Simulation summary

With PET-OMAD-S (machine-learned potential), we obtain for cubic AlSb in F4̄3m, no. 216 an isotropically averaged linear thermal expansion coefficient (TEC) at 300 K of 2.523 10⁻⁶/K, a mean Gruneisen parameter ⟨γ⟩ (300 K) of 0.291, a heat capacity at constant pressure (300 K) of 45.50 J/(mol K) and an entropy (298.15 K) of 65.14 J/(mol K). Experiment gives it a linear thermal expansion coefficient of 4.2 10⁻⁶/K (300 K), a Grüneisen parameter of 0.6 (high-temperature value, thermal expansion), a heat capacity of 47 J/(mol K) (298 K) and a standard entropy of 63 J/(mol K) (zincblende, 298 K).